Calculated properties

AgS2Sb [Cm, monoclinic] by HSE → volume 23 Å³/atom; vs measured: AgS2Sb (C2/c): volume 23.17 Å³/atom (diffraction)
CoSn2 [I4/mcm, tetragonal] by DFT-LDA → volume 17 Å³/atom; vs measured: volume 18.42 Å³/atom (diffraction)
S2SeSn2Te [Pm, monoclinic] by r2SCAN+D3(BJ) → volume 26 Å³/atom
AlCu2InS4 [Fmm2, orthorhombic] by r²SCAN → volume 20 Å³/atom
rynersonite (CaO6Ta2) by DFT-LDA → volume 12 Å³/atom; vs measured: volume 12.41 Å³/atom (diffraction)
Al4La5Mg [P4/mmm, tetragonal] by r²SCAN → volume 29 Å³/atom
Ge3N6W [P1, triclinic] by r²SCAN → volume 15 Å³/atom
B4ErRh [Pbam, orthorhombic] by r²SCAN → volume 10 Å³/atom